Simulation summary

r²SCAN gives RbNa2SmI6 in R3 a hole Fröhlich mass of 2.6 mₑ and an electron Fröhlich mass of 6.2 mₑ. AM05 predicts that hexagonal FeGe (uniaxially strained by +2.4% along [11-20]) has a density of states N(E) averaged over approximately E_F ± 0.2 eV of 0.889 states/eV per atom, a spin polarisation near the Fermi level of -60.43 % and a maximum site-projected spin moment of 1.485 μ_B. In experiments on unstrained FeGe (B35-type hexagonal kagome (CoSn type), P6/mmm), the ordered moment is 1.5 μB (single crystal, for Fe, neutron scattering). HSE06 gives Fe1 Gd2 O6 Zn1 in R-3, rhombohedral a max abs(m) in Gd atomic spheres of 6.88 μ_B and a max abs(m) in Fe atomic spheres of 3.62 μ_B. HSE06 gives As2 Ba1 Ge1 O8 in C2/m, monoclinic a theoretical VBM–CBM gap of 5.1 eV.